LaCuGa3 (I4mm) by DFT-r2SCAN → energy above hull (E_hull) 0.0 meV/atom, cohesive energy per atom 3.88 eV per atom, density of states at the Fermi energy 0.31 per eV per atom, unrenormalized Sommerfeld coefficient γ_0 3.60 mJ/(mol K²), mass density 7.17 g/cm^3 [observed: Sommerfeld coefficient 4.2 mJ/(mol K²) (from 2 to 7 K, from the heat capacity, on a polycrystal)]
tetragonal Zr2MnIr3Si4 (P-4m2) by DFT-r2SCAN → energy above hull (E_hull) 54 meV/atom, cohesive energy per atom 6.36 eV per atom, density of states at the Fermi energy 0.36 per eV per atom, unrenormalized Sommerfeld coefficient γ_0 8.4 mJ/(mol K²), mass density 9.84 g/cm^3, formation energy E_f calculated with spin–orbit coupling (SOC) -0.895 eV per atom
Nb4WSi3 (I4/mcm) by DFT-r2SCAN → energy above hull (E_hull) 0.0 meV/atom, cohesive energy per atom 6.60 eV per atom, density of states at the Fermi energy 0.64 per eV per atom, unrenormalized Sommerfeld coefficient γ_0 12.00 mJ/(mol K²), mass density 8.50 g/cm^3, formation energy E_f calculated with spin–orbit coupling (SOC) -0.633 eV per atom
trigonal LaFeTeO6 (P-31c) by r2SCAN+U → S_vib(50 K) 13.5 J/(mol K), S_vib(100 K) 46.8 J/(mol K), S_vib(200 K) 116.1 J/(mol K), S_vib(298 K) 177.3 J/(mol K), S_vib(600 K) 310.5 J/(mol K), S_vib(1000 K) 420.3 J/(mol K)